C2Mo3P (R32); PET-OMat-S (machine-learned potential); lowest optical phonon at the zone centre (negative if imaginary): 157.5 cm⁻¹
ordered Ta0.75Nb0.25C (P4/mmm); PET-OMat-S (machine-learned potential); lowest optical phonon at the zone centre (negative if imaginary): 105.8 cm⁻¹
L12 Pt3Sc (Pm-3m); PBEsol; lowest optical phonon at the zone centre (negative if imaginary): 126.0 cm⁻¹; electron-phonon coupling constant λ: 0.292; electrons' mean free path at 300 K: 9.187 nm
LiSbTe2 (R-3m); LDA; lowest optical phonon at the zone centre (negative if imaginary): 67.91 cm⁻¹
Ag2CdS2 (P-3m1); PBEsol; lowest optical phonon at the zone centre (negative if imaginary): 74.24 cm⁻¹
γ-AlTi (P4/mmm), biaxially strained by +3% in the (001) plane; LDA; lowest optical phonon at the zone centre (negative if imaginary): 279.1 cm⁻¹
PtRuTa2 (I4/mmm); PBEsol; lowest optical phonon at the zone centre (negative if imaginary): 111.3 cm⁻¹; resistivity from phonons at 300 K (in the basal plane): 14.49 μΩ cm; resistivity from phonons at 300 K (along c): 22.81 μΩ cm; electron-phonon coupling constant λ: 0.610; electrons' mean free path at 300 K: 6.466 nm
RuNbN (P4/nmm); PET-OMat-S (machine-learned potential); lowest optical phonon at the zone centre (negative if imaginary): -246.9 cm⁻¹
β-brass (CuZn) (Pm-3m), +2% biaxial strain in the (111) plane, other dimensions held; PBEsol; lowest optical phonon at the zone centre (negative if imaginary): 185.8 cm⁻¹
fluorite-type H2Nb (Fm-3m), uniaxial strain ∥ [001]: +2.4%, transverse dimensions constant; PET-OMat-S (machine-learned potential); lowest optical phonon at the zone centre (negative if imaginary): 1029 cm⁻¹
hcp Mg (P63/mmc), +4.5% biaxial strain in the (10-10) plane; PBEsol (remark: doubtful); lowest optical phonon at the zone centre (negative if imaginary): 98.88 cm⁻¹
vacancy-ordered double perovskite Cl6Cs2Sn, pressure: 1.5 GPa; PBEsol; lowest optical phonon at the zone centre (negative if imaginary): 57.07 cm⁻¹; mean lattice thermal conductivity at 300 K: 0.733 W/(m K); mean lattice thermal conductivity at 300 K with a single isotope of each element: 0.737 W/(m K)
AlN3Sc2 (Immm); PBE; lowest optical phonon at the zone centre (negative if imaginary): 42.18 cm⁻¹; mean electronic relative permittivity: 9.159; long-wavelength refractive index (mean over directions): 3.026
cuprite (Cu2O), pressure: 12 GPa; PBEsol; lowest optical phonon at the zone centre (negative if imaginary): 51.85 cm⁻¹
Pb2BiNbO6 (Amm2); SevenNet-0+D3(BJ) (machine-learned potential); lowest optical phonon at the zone centre (negative if imaginary): 44.86 cm⁻¹
KLaS2 (R-3m), biaxially strained by +4.5% in the (0001) plane; PET-OMAD-S (machine-learned potential); lowest optical phonon at the zone centre (negative if imaginary): 71.64 cm⁻¹; mean lattice thermal conductivity at 300 K: 1.298 W/(m K); lattice thermal conductivity across the c axis at 300 K: 1.426 W/(m K); lattice thermal conductivity along the c axis at 300 K: 1.042 W/(m K); mean lattice thermal conductivity at 300 K with a single isotope of each element: 1.300 W/(m K)
Ag2Y (I4/mmm), at the lattice parameters of ScAg2; PBE; lowest optical phonon at the zone centre (negative if imaginary): 137.9 cm⁻¹
NbVC (P3m1); r2SCAN; lowest optical phonon at the zone centre (negative if imaginary): 180.9 cm⁻¹
B2PSb (R3m); MACE-MPA-0+D3(BJ) (machine-learned potential); lowest optical phonon at the zone centre (negative if imaginary): 123.2 cm⁻¹
IrRhAl2 (P4/mmm); PBEsol; lowest optical phonon at the zone centre (negative if imaginary): 137.0 cm⁻¹; resistivity from phonons at 300 K (in the basal plane): 5.936 μΩ cm; resistivity from phonons at 300 K (along c): 5.454 μΩ cm; electron-phonon coupling constant λ: 0.229; electrons' mean free path at 300 K: 51.07 nm
Li2O (Fm-3m), strained +0.75% in shear between [001] and [110]; rigid-ion Morse (force field); lowest optical phonon at the zone centre (negative if imaginary): 485.6 cm⁻¹
β-Si3N4 (P63/m), +2.25% biaxial strain in the (11-20) plane, other dimensions held; PBEsol; lowest optical phonon at the zone centre (negative if imaginary): 176.4 cm⁻¹; mean electronic relative permittivity: 4.384; long-wavelength refractive index (mean over directions): 2.094 [experiment: unstrained Si3N4 (P63/m): electronic permittivity = 4; unstrained Si3N4 (β, P63/m): refractive index = 2.05 (at 589 nm, in the basal plane)]
RuPtAgGa (F-43m); r2SCAN; lowest optical phonon at the zone centre (negative if imaginary): 128.6 cm⁻¹; electron-phonon coupling constant λ: 0.432; electrons' mean free path at 300 K: 4.928 nm
TiWN2 (P-6m2); LDA; lowest optical phonon at the zone centre (negative if imaginary): 231.7 cm⁻¹
AlCo2Mo (P4/mmm); SevenNet-0 (machine-learned potential); lowest optical phonon at the zone centre (negative if imaginary): 64.02 cm⁻¹
NaN3 (R-3m); SevenNet-0 (machine-learned potential); lowest optical phonon at the zone centre (negative if imaginary): 143.1 cm⁻¹
Ba2O6PbSn (P4/mmm); MACE-MPA-0 (machine-learned potential); lowest optical phonon at the zone centre (negative if imaginary): -69.38 cm⁻¹
Hf2TiNbN4 (I-4m2); PBEsol; lowest optical phonon at the zone centre (negative if imaginary): 141.2 cm⁻¹
Ga3AlN4 (I-42m); PBEsol; lowest optical phonon at the zone centre (negative if imaginary): 201.6 cm⁻¹; mean lattice thermal conductivity at 300 K: 112.3 W/(m K); lattice thermal conductivity across the c axis at 300 K: 114.1 W/(m K); lattice thermal conductivity along the c axis at 300 K: 108.7 W/(m K); mean lattice thermal conductivity at 300 K with a single isotope of each element: 122.3 W/(m K)
Hf3N8Si3 (Pm); PET-MAD-S 1.6 (machine-learned potential); lowest optical phonon at the zone centre (negative if imaginary): 59.65 cm⁻¹
6H-CSi (P63mc), ε_[0001] = +1.6%, uniaxial; PBEsol; lowest optical phonon at the zone centre (negative if imaginary): 138.9 cm⁻¹; mean lattice thermal conductivity at 300 K: 324.7 W/(m K); lattice thermal conductivity across the c axis at 300 K: 370.0 W/(m K); lattice thermal conductivity along the c axis at 300 K: 234.2 W/(m K); mean lattice thermal conductivity at 300 K with a single isotope of each element: 365.4 W/(m K) [experiment: unstrained CSi (6H, P63mc): thermal conductivity = 4.9 W/(cm K) (298 K), thermal conductivity = 4.9 W/(cm K) (in the basal plane, 298 K), thermal conductivity = 273 W/(m K) (single crystal, along c, 300 K, semi-insulating)]
anti-CdI2-type CTa2; rev-vdW-DF2; lowest optical phonon at the zone centre (negative if imaginary): 126.2 cm⁻¹